Computed values

Crystal  Symmetry  System  Functional  Remark  Result  observed
SiP₂O₇  P2₁/c, No. 14  T/K = 600  r²SCAN  -  cutoff frequency for 50% of the phonon heat transport in 100 nm grains 149 cm^-1; cutoff frequency for 90% of the phonon heat transport in 100 nm grains 440 cm^-1  -
alpha-V₂O₅  -  point defect Va(O), 4e site (0.25, 0.1, 0.49)  r²SCAN+rVV10 with HSE06 band edges  further charges may be stable  E(+/2+) - E_VBM 2.47 eV; E_CBM - E(+/2+) 0.79 eV  -
CuAlGeS₄  I-4, No. 82  point defect Sb(Ge), Δμ at the growth limit of lowest defect ΔH_f  r²SCAN with HSE06 band edges  -  formation energy at the VBM for charge state +1 -0.06 eV; formation energy at the VBM for charge state 0 1.31 eV; formation energy at the VBM for charge state -1 3.04 eV  -
1T-NbTe₂  -  -1.6% [11-20] uniaxial strain  r²SCAN+D3(BJ)  -  volume 26.7 Å³ per atom  unstrained NbTe2 (C2/m): volume 26.20 Å³/atom (diffraction)
Sr₂PtZn  P2₁/m, No. 11  -  r²SCAN  -  stiffness coefficient c46 -0.2 GPa  -
Y₆RhP₂S₃  C2/m, No. 12  -  r²SCAN  -  ρλ along the worst axis 53.5 ×10⁻¹⁶ Ω m²  -
CaAs  P-62m, No. 189  -  r²SCAN+rVV10  -  ratio of bulk to shear moduli (K/G) 1.56; longitudinal elastic wave velocity (v_l) 5.12 km s⁻¹; transverse sound velocity 3.01 km s⁻¹; average sound velocity 3.34 km s⁻¹; Debye temperature 335 K; glass limit of κ_lat 0.71 W m⁻¹ K⁻¹  -
BaMgInSn₂  I-4m2, No. 119  -  r²SCAN  -  5s-projected electron count per Sn site in the occupied bands 1.6; Sn 5s-band center vs. E_F (occupied states) -7.25 eV; 5p-projected electron count per Sn site in the occupied bands 3.4; Sn 5p-band center vs. E_F (occupied states) -2.43 eV  -
Ba₃In₂As₄  C2/m, No. 12  (110) facet, 12.5 Å thick film  r²SCAN+SOC  -  theoretical direct gap E_g,dir 1.010 eV  -
Ta₃VMn₂  P4/mmm, No. 123  -  r²SCAN  -  size of the spin moment per vanadium atom with spin-orbit interaction included 0.65 Bohr magnetons  -
Dy₂O₃  Ia-3, No. 206  point defect N(O), Δμ at the growth limit of lowest defect ΔH_f  r²SCAN with HSE06 band edges  -  formation energy ΔE_f with the Fermi level at the center of the bandgap 1.75 eV  -
Sc₂ReTc₃  P6₃/mmc, No. 194  -  r²SCAN  -  bulk modulus 210 GPa  -
cubic MgZrF₆  -  (100) facet, terminated by half a plane of F, with MgZrF₄ beneath, from the bulk band edges  r²SCAN  -  surface ionization energy 10.69 eV  -
Na9FeMo6O24  R-3  -  r²SCAN+U shifted to the HSE06 gap  -  refractive index extrapolated to infinite wavelength 1.83; clamped-ion dielectric permittivity ε(∞) 3.37; index of refraction n for 589 nm light 1.88; Δn(λ → ∞) 0.015; optical anisotropy Δn (589 nm) 0.016; Abbe value 27  -
MoRu2Al  P4/mmm  -  PBEsol  -  volume 13.7 Å³ per atom  -
Ca₂ScMoO₆  P2₁/c, No. 14  -  HSE06  -  theoretical E_g 1.16 eV  -
Zn₆SeTe₅  P3m1, No. 156  -  LDA  -  heat of formation -0.45 eV/atom  -
sinhalite (MgAlBO₄)  -  -  r²SCAN  -  hole polaron level depth (ε_pol − E_VBM) 2.48 eV; hole self-trapping energy 0.94 eV  -
delafossite AgScO2  R-3m  -  r²SCAN+rVV10  -  theoretical lowest direct bandgap 3.21 eV  -
trigonal Se  -  small electron polaron  r²SCAN+rVV10  no self-trapped carrier was found  polaron binding energy 0.00 eV  -
YAl₃N₄  Cm, No. 8  -  r²SCAN  -  max. EO coefficient r_ij 2.48 pm/V; largest EO figure of merit n³r 28.1 pm/V; largest electro-optic n³r normalised to the permittivity along the field 2.66 pm/V  -
HfCu₄Zn₈  I4/mmm, No. 139  -  r²SCAN  -  DOS(E_F) 0.33 per eV per atom  -
Ta2Nb9  C2/m  -  r²SCAN  -  DOS(E_F) 1.39 per eV per atom  -
SrWGaO5  C2/c  Ta substituting for W, 1 in 4  r²SCAN+D3(BJ)  doubtful: it includes the strain energy of another functional's geometry  substitution energy -3.49 eV  -